Simulation summary

## LiPtIn2 [Fm-3m]
PET-OMAD-S (machine-learned potential) results
G_VRH: 27.57 GPa
Young's modulus E in the Hill approximation: 75.36 GPa
elastic constant C11: 105.6 GPa
elastic constant C12: 88.54 GPa
elastic constant C44: 57.12 GPa
isotropic Poisson ratio (VRH): 0.367

## In4Al2As3Sb3 [P3m1]
MACE-MPA-0 (machine-learned potential) results
G_VRH: 20.37 GPa
Young's modulus E in the Hill approximation: 53.48 GPa
elastic constant C11: 80.51 GPa
elastic constant C12: 33.34 GPa
elastic constant C13: 28.78 GPa
elastic constant C33: 86.16 GPa

## AlB2-type tantalum diboride
PET-OMAD-S (machine-learned potential) results
G_VRH: 181.9 GPa
Young's modulus E in the Hill approximation: 445.1 GPa
elastic constant C11: 521.5 GPa
elastic constant C12: 123.1 GPa
elastic constant C13: 190.3 GPa
elastic constant C33: 372.6 GPa
lab value: shear modulus 228 GPa (powder), Young's modulus 551 GPa

## Ga2PdLaSi [I4mm]
MACE-MPA-0 (machine-learned potential) results
G_VRH: 35.21 GPa
Young's modulus E in the Hill approximation: 92.10 GPa
elastic constant C11: 116.1 GPa
elastic constant C12: 50.68 GPa
elastic constant C13: 65.46 GPa
elastic constant C33: 127.3 GPa

## Cu4ScAs2 [P4_2/mnm]
PET-OMat-S (machine-learned potential) results
G_VRH: 39.48 GPa
Young's modulus E in the Hill approximation: 105.8 GPa
elastic constant C11: 156.2 GPa
elastic constant C12: 87.73 GPa
elastic constant C13: 79.70 GPa
elastic constant C33: 185.7 GPa

## Ti3TaIn2 [P-3m1]
MACE-MPA-0 (machine-learned potential) results
G_VRH: 53.12 GPa
Young's modulus E in the Hill approximation: 140.1 GPa
elastic constant C11: 214.6 GPa
elastic constant C12: 102.1 GPa
elastic constant C13: 78.82 GPa
elastic constant C33: 209.3 GPa

## MgNb2O6 (magnesium niobate) [C2/m]
SevenNet-0 (machine-learned potential) results
G_VRH: 40.67 GPa
Young's modulus E in the Hill approximation: 106.5 GPa
isotropic Poisson ratio (VRH): 0.309
polycrystalline longitudinal elastic wave velocity v_l: 5.813 km/s
speed of sound (shear waves, polycrystal): 3.056 km/s
θ_D from the mean sound velocity: 433.1 K

## LiCdP [P63mc]
PET-OMAD-S (machine-learned potential) results
G_VRH: 29.64 GPa
Young's modulus E in the Hill approximation: 75.69 GPa
elastic constant C11: 108.9 GPa
elastic constant C12: 48.10 GPa
elastic constant C13: 27.39 GPa
elastic constant C33: 91.48 GPa

## Co3Hf [Pm-3m]
PET-OMat-S (machine-learned potential) results
G_VRH: 57.63 GPa
Young's modulus E in the Hill approximation: 154.9 GPa
elastic constant C11: 199.3 GPa
elastic constant C12: 148.6 GPa
elastic constant C44: 98.97 GPa
isotropic Poisson ratio (VRH): 0.344

## Mg6STe5 [C2/m]
GGA-PBEsol results
G_VRH: 34.88 GPa
Young's modulus E in the Hill approximation: 85.77 GPa
highest zone-center phonon frequency of the computed cell: 295.5 cm-1
isotropic Poisson ratio (VRH): 0.230
polycrystalline longitudinal elastic wave velocity v_l: 4.625 km/s
speed of sound (shear waves, polycrystal): 2.741 km/s

## Ti4CN2O [P2/m]
MACE-MPA-0 (machine-learned potential) results
G_VRH: 150.0 GPa
Young's modulus E in the Hill approximation: 372.7 GPa
isotropic Poisson ratio (VRH): 0.242
polycrystalline longitudinal elastic wave velocity v_l: 9.146 km/s
speed of sound (shear waves, polycrystal): 5.335 km/s
θ_D from the mean sound velocity: 824.8 K

## NiPtLa2N [P4/mmm]
PET-OMat-S (machine-learned potential) results
G_VRH: 30.32 GPa
Young's modulus E in the Hill approximation: 82.98 GPa
elastic constant C11: 152.6 GPa
elastic constant C12: 74.21 GPa
elastic constant C13: 72.88 GPa
elastic constant C33: 207.5 GPa

## AgZnInSe3 [Cm]
GGA-PBEsol results
G_VRH: 18.00 GPa
Young's modulus E in the Hill approximation: 48.83 GPa
isotropic Poisson ratio (VRH): 0.357
polycrystalline longitudinal elastic wave velocity v_l: 3.769 km/s
speed of sound (shear waves, polycrystal): 1.779 km/s
θ_D from the mean sound velocity: 202.4 K

## ordered RaBa1.5Sr0.5Se3 [Cm]
PET-MAD-S 1.6 (machine-learned potential) results
G_VRH: 23.44 GPa
Young's modulus E in the Hill approximation: 58.14 GPa
highest zone-center phonon frequency of the computed cell: 166.9 cm-1
energy of mixing ΔE_mix (reference states: RaSr2Se3 and RaBa2Se3, both in space group P-3m1): 4.443 meV/atom
isotropic Poisson ratio (VRH): 0.240
polycrystalline longitudinal elastic wave velocity v_l: 3.569 km/s

## ScYCSe [P6_3mc]
PET-OMAD-S (machine-learned potential) results
G_VRH: 74.17 GPa
Young's modulus E in the Hill approximation: 180.7 GPa
elastic constant C11: 193.6 GPa
elastic constant C12: 56.38 GPa
elastic constant C13: 62.83 GPa
elastic constant C33: 213.1 GPa

## Sn2Ge13Si [P3m1]
PET-OMat-S (machine-learned potential) results
G_VRH: 35.84 GPa
Young's modulus E in the Hill approximation: 87.49 GPa
elastic constant C11: 101.5 GPa
elastic constant C12: 30.33 GPa
elastic constant C13: 21.72 GPa
elastic constant C33: 119.6 GPa

## NiScLiSi [F-43m]
B3LYP results
G_VRH: 70.42 GPa
Young's modulus E in the Hill approximation: 173.8 GPa
elastic constant C11: 179.7 GPa
elastic constant C12: 73.72 GPa
elastic constant C44: 85.16 GPa
isotropic Poisson ratio (VRH): 0.234

## GaYH6 [Fm-3m]
SevenNet-0 (machine-learned potential) results
G_VRH: 16.72 GPa
Young's modulus E in the Hill approximation: 41.92 GPa
elastic constant C11: 78.53 GPa
elastic constant C12: 3.24 GPa
elastic constant C44: 9.03 GPa
isotropic Poisson ratio (VRH): 0.253

## V5W4Nb [P4/mmm]
GGA-PBEsol results
G_VRH: 58.66 GPa
Young's modulus E in the Hill approximation: 162.9 GPa
elastic constant C11: 373.8 GPa
elastic constant C12: 182.7 GPa
elastic constant C13: 179.4 GPa
elastic constant C33: 366.9 GPa

## ZnCd5S4Te2 [P3m1]
GGA-PBEsol results
G_VRH: 15.22 GPa
Young's modulus E in the Hill approximation: 41.68 GPa
elastic constant C11: 72.19 GPa
elastic constant C12: 43.19 GPa
elastic constant C13: 39.65 GPa
elastic constant C33: 92.21 GPa

## Zn2Au2LuMg [P-3m1]
SevenNet-l3i5 (machine-learned potential) results
G_VRH: 17.13 GPa
Young's modulus E in the Hill approximation: 48.00 GPa
elastic constant C11: 142.6 GPa
elastic constant C12: 104.7 GPa
elastic constant C13: 55.82 GPa
elastic constant C33: 79.99 GPa

## PInO3 [Cmc2_1]
MACE-MPA-0+D3(BJ) (machine-learned potential) results
G_VRH: 38.09 GPa
Young's modulus E in the Hill approximation: 97.61 GPa
highest zone-center phonon frequency of the computed cell: 928.5 cm-1
isotropic Poisson ratio (VRH): 0.281
polycrystalline longitudinal elastic wave velocity v_l: 5.178 km/s
speed of sound (shear waves, polycrystal): 2.856 km/s

## SnSi5 [I-4m2]
GFN1-xTB (tight binding) results
G_VRH: 36.32 GPa
Young's modulus E in the Hill approximation: 94.82 GPa
elastic constant C11: 136.2 GPa
elastic constant C12: 41.67 GPa
elastic constant C13: 63.62 GPa
elastic constant C33: 120.5 GPa

## Cr2AgScO8 [I-4m2]
PET-OMat-S (machine-learned potential) results
G_VRH: 27.13 GPa
Young's modulus E in the Hill approximation: 74.43 GPa
elastic constant C11: 149.3 GPa
elastic constant C12: 41.62 GPa
elastic constant C13: 80.59 GPa
elastic constant C33: 192.6 GPa